First-principles data

## FeTl2Cl4 in P21
r2SCAN+U+rVV10 results
nearest-neighbour Fe–Cl distance: 2.28 Å
nearest-neighbour Tl–Cl distance: 3.15 Å

## SrRu2As2 in I4/mmm
r2SCAN meta-GGA results
phonon-limited basal-plane resistivity at 300 K: 37.22 micro-ohm cm
phonon contribution to the c-axis resistivity at 300 K: 32.05 micro-ohm cm
λep: 0.341
conduction-electron mean free path at 300 K: 6.928 nm

## SrFe3P3O12 in Imma
r2SCAN+U results
average second-order on-site IFC of Sr atoms: 85 N/m
average second-order on-site IFC of Fe atoms: 201 N/m
average second-order on-site IFC of P atoms: 981 N/m
average second-order on-site IFC of O atoms: 332 N/m

## Nb2ZrBaO8 in P-3m1
r2SCAN meta-GGA results
formation enthalpy: -3.15 eV per atom

## FeDy6Te2 in P-62m
r2SCAN+rVV10 results
pressure coefficient of the highest-frequency mode: 2.0 cm-1/GPa
−∂ln ν/∂ln V for the topmost phonon mode: 0.61
lowest mode Grüneisen parameter γi, excluding modes below 50 cm-1: 0.0
bulk modulus (K): 61 GPa

## NpKGeBr6 in P-31c
r2SCAN+rVV10 results
magnetization M: 0.44 μB/atom

## CdSb-type ZnAs
ensemble Monte Carlo (on r2SCAN's valleys corrected by HSE06) results
remark: with couplings borrowed from higher states
drop in electron drift velocity from its peak to its value at twice the peak field: 15 %
peak electron drift velocity: 0.77 10⁷ cm/s
E-field to attain 90% of max. electron velocity: 17 kV/cm
longitudinal electron mobility (∥ E, Monte Carlo): 600 cm² V⁻¹ s⁻¹
average electron energy at 20 kV/cm: 0.113 eV
average electron transit velocity for the first 50 nm traveled in a 20 kV/cm field: 0.77 10⁷ cm/s

## AgMnTi2 in P4/mmm
r2SCAN meta-GGA results
CIELAB lightness L*: 78
a* value: 3
colour coordinate b*: 0.00
C*ab: 3

## InP in P42/mnm
r2SCAN+rVV10 results
nearest-neighbour In–P distance: 2.53 Å

## Al6Ga2Fe in P-62m
r2SCAN meta-GGA results
cell volume per atom: 15.4 A^3/atom

## CrMnV in Cmme, superlattice, 2/2 stacking
PET-OMat-S (machine-learned potential) results
cell volume per atom: 11.8 A^3/atom

## ReW2TaB2 in Fmm2
r2SCAN meta-GGA results
volumetric mass density: 16.93 g/cc
cohesive energy (E_coh): 7.68 eV per atom
DOS at EF: 0.549 per eV per atom

## MgZnSn2As4 in I-4, Fe on Sn's site, site 2b at 0 0 0.5, in the growth that favours it most
r2SCAN+rVV10 with HSE06 band edges results
formation energy (EF = Eg/2): 1.51 eV

## PdSeI2 (110) surface in P-1, film 10.7 angstroms in thickness
DFT (PBEsol) results
surface ionization potential (IP): 5.72 eV

## double perovskite InBa2SbO6
SevenNet-0 (machine-learned potential) results
lowest ω_opt(Γ) (< 0 if imaginary): 21.29 cm-1

## PbCsBr3 in I4/mcm, -0.8% biaxial strain parallel to (110)
DFT-LDA results
cell volume per atom: 36.6 A^3/atom
measured: unstrained PbCsBr3 (Pnma): volume = 39.66 Å³/atom (293 K, diffraction)

## stillwellite-type BaBPO5, N on the O site, on the 6c site with fractional coordinates (0.14, 0.32, 0.96)
r2SCAN with HSE06 band edges results
PL FWHM (300 K, electron capture, initial charge 0): 0.86 eV

## I-42d ZnSnP2(100) on I41/amd TiO2(112)
r2SCAN+rVV10 with HSE06 band edges results
valence-band edge of ZnSnP2 above that of TiO2: 2.85 eV
conduction-band edge of ZnSnP2 above that of TiO2: 0.979 eV

## HgCd2MgO4 in R3m
PET-OMat-S (machine-learned potential) results
lowest ω_opt(Γ) (< 0 if imaginary): 22.80 cm-1

## Be2(BO3)(OH)·H2O in P1
r2SCAN meta-GGA results
Kurtz–Perry effective second-harmonic generation coefficient dKP: 0.65 pm/V
maximum SHG coefficient d for parallel pump and harmonic polarizations: 1.33 pm/V
nonlinear optical Miller delta δM: 0.227 pm/V

## (SnO2)0.39(ZnO)0.35(MgO)0.26 glass
r2SCAN meta-GGA results
remark: a learned potential made the glass
dielectric constant κ (static): 13.242

## beryllium oxide (11-20) [P63mc]/RbNdSe2(10-14) [R-3m] heterojunction
r2SCAN+rVV10 with HSE06 band edges results
remark: 4f levels left out
valence-band edge of BeO above that of RbNdSe2: -3.17 eV
conduction-band edge of BeO above that of RbNdSe2: 3.91 eV

## MoIn6O12 in R-3, O vacancy, 18f site at (0.02, 0.18, 0.88), most favorable growth conditions for the defect
r2SCAN with HSE06 band edges results
remark: further charges may be stable
defect formation energy at the valence band maximum (q = +2): -5.05 eV

## Zr4NbAu3 in P4/mmm
DFT (PBEsol) results
average DOS within approximately ±0.4 eV of the Fermi level: 1.100 states/eV per atom